Simulation summary

- orthorhombic lutetium molybdate, chlorine atom occupying an oxygen lattice site, 8d site (0.17, 0.36, 0.21): HSE transition level above valence band (+1/0) 3.90 eV, transition level below conduction band (+1/0) 1.58 eV
- cubic Cu$_{4}$TiSe$_{4}$ (copper titanium selenide) [P$\bar{4}$3m]: HSE calculated least direct gap 2.28 eV [experimental value: smallest direct gap = 1.35 eV (cubic, Cu-disordered, powder, UV-Vis spectrophotometry)]
- melt-quenched amorphous Ge$_{0.12}$Se$_{0.88}$: r²SCAN with HSE06's shift (remark: a learned potential made the glass; this method failed a lab check: Tauc gap, between like materials) calculated Tauc gap 1.639 eV
- hexagonal ScAl$_{3}$C$_{3}$(0001) deposited on TiO$_{2}$(110) (P4$_{2}$/mnm): r²SCAN+rVV10 work of separation 1.84 J/m², shortest distance across 2.26 Å